{"formula": "TaMoRhPt", "sg": "Pmmm", "xc": "r2SCAN meta-GGA", "energy above the hull (EAH) [meV atom⁻¹]": 50, "energy of cohesion [eV atom⁻¹]": 6.68, "total DOS at the Fermi energy [per eV per atom]": 0.44, "bare electronic specific heat coefficient γ [mJ/(mol K²)]": 4.20, "density [g/cm³]": 15.6, "formation energy with SOC [eV atom⁻¹]": -0.501}
{"formula": "TiNbCAs", "sg": "P-6m2", "xc": "r2SCAN meta-GGA", "energy of cohesion [eV atom⁻¹]": 6.31, "total DOS at the Fermi energy [per eV per atom]": 0.24, "bare electronic specific heat coefficient γ [mJ/(mol K²)]": 2.28, "density [g/cm³]": 6.87}
{"formula": "BaAg₅Al₇", "sg": "Imm2", "xc": "r2SCAN meta-GGA", "energy above the hull (EAH) [meV atom⁻¹]": 28, "energy of cohesion [eV atom⁻¹]": 3.32, "total DOS at the Fermi energy [per eV per atom]": 0.24, "bare electronic specific heat coefficient γ [mJ/(mol K²)]": 7.5, "density [g/cm³]": 5.92}
{"formula": "NaHg2O2I", "sg": "P6222", "xc": "r2SCAN meta-GGA", "vibrational entropy S_vib at T = 50 K [J/(mol K)]": 48.0, "vibrational entropy S_vib at T = 100 K [J/(mol K)]": 102.6, "vibrational entropy S_vib at T = 200 K [J/(mol K)]": 177.0, "vibrational entropy S_vib at T = 298 K [J/(mol K)]": 228.0, "vibrational entropy S_vib at T = 600 K [J/(mol K)]": 325.8, "vibrational entropy S_vib at T = 1000 K [J/(mol K)]": 400.8}
{"formula": "amorphous Si72La28 oxynitride with 69% N", "xc": "r²SCAN+rVV10", "remark": "a learned potential made the glass", "vibrational entropy (300 K) [k_B per atom]": 1.83, "E_ZPE [meV atom⁻¹]": 94.1}
{"formula": "Au", "sg": "Fm-3m", "xc": "a learned potential, harmonic, on a structure that the potential relaxed and DFT didn't", "upper-to-lower edge frequency ratio of the lowest phonon band gap (machine-learning potential, 1 if no gap)": 1, "zero-point energy from a machine-learned potential [meV atom⁻¹]": 18.0, "vibrational entropy at 298 K from a machine-learning potential [J/(mol K)]": 46.2, "experiment": "standard entropy = 47.4 J/(mol K) (298.15 K, evaluated compilation)"}
{"formula": "Co5Ni", "sg": "P-62m", "case": "(10-10) surface, 7.4 Å film", "xc": "PBEsol+DMFT", "electronic heat capacity coefficient [mJ/(mol K²)]": 221.88}
{"formula": "MnFe2Ni", "sg": "P4/mmm", "case": "+1.6% biaxial strain in the (001) plane", "xc": "PBEsol+DMFT", "electronic heat capacity coefficient [mJ/(mol K²)]": 46.44}